First-principles data

Calculations on PtIr<sub>3</sub> (No. 187) with r²SCAN yield a phonon resistivity ρ<sub>ph</sub> perpendicular to c at T = 300 K of 18.94 uOhm cm, a phonon-induced electrical resistivity in the c direction at 300 K of 17.30 uOhm cm, an electron-phonon coupling strength λ of 0.839 and an electron mean free path at 300 K of 2.857 nm.

Calculations on ZrTe<sub>3</sub> (No. 11) with r²SCAN yield a V/N of 30.8 Å^3/atom. As measured, it has a volume of 28.95 Å³/atom (293 K, diffraction).

With r²SCAN, we obtain for NaOs2Si2 (I4/mmm) a ΔE<sub>f</sub> of -0.21 eV atom⁻¹.

With r²SCAN, we obtain for InRbS<sub>2</sub> (No. 140) a ΔE<sub>f</sub> of -1.14 eV atom⁻¹.

With r2SCAN+rVV10, we obtain for Cd<sub>2</sub>AgLuTe<sub>4</sub> (No. 121) a ΔE<sub>f</sub> of -0.64 eV atom⁻¹.

Calculations on Fe<sub>2</sub>Ni<sub>3</sub>GeO<sub>8</sub> (No. 166) with r2SCAN+U yield a calculated minimum direct band gap of 2.28 eV.

With r²SCAN, we obtain for NdN (No. 225) (temperature: 600, doping: 20) a conductivity effective mass at an electron concentration of 10²⁰ cm⁻³ and 600 K of 0.19 m_e, a N<sub>v</sub>*K* for electrons (n = 10²⁰ cm⁻³, T = 600 K) of 3.7, a maximum n-type power factor along the best axis at 600 K (τ = 10 fs) of 18.7 μW/(cm K²), a p-type conductivity mass at 600 K and a doping level of 10²⁰ cm⁻³ of 0.44 m_e, a N<sub>v</sub>*K* for holes (p = 10²⁰ cm⁻³, T = 600 K) of 9.5 and a best-axis power factor S²σ at optimal hole doping at 600 K for a relaxation time of 10 fs of 98.8 μW/(cm K²).

Calculations on PdMg<sub>2</sub>P (No. 225) with r²SCAN yield a fraction of incident solar radiation absorbed by a flat surface of 34 %, a plasmonic figure of merit −ε′/ε″ at 532 nm of 0.49, a spectral reflectance at 532 nm of 63 %, a luminous transmittance in daylight (10 nm film) of 22 % and a ΔR between polarizations at 532 nm of 0 points.

With r²SCAN, we obtain for WRe3N (P63mc) a calculated bandgap of 0.00 eV.

Calculations on Al<sub>2</sub>SrS<sub>4</sub> (No. 125) with an estimate of Eu²⁺'s light (r2SCAN+U ΔSCF and a learned potential's force constants) yield an estimated Stokes shift of divalent europium luminescence of 0.12 eV and an estimated Eu²⁺ emission bandwidth at 300 K of 139 meV.

With GFN1-xTB (tight binding), we obtain for GaAl<sub>2</sub>As<sub>3</sub> (No. 119) a lowest zone-center optical phonon frequency (negative if imaginary) of 59.28 cm^-1.

With rev-vdW-DF2, we obtain for Lu2Se2ClF (Cmcm) a density of 6.48 g cm⁻³.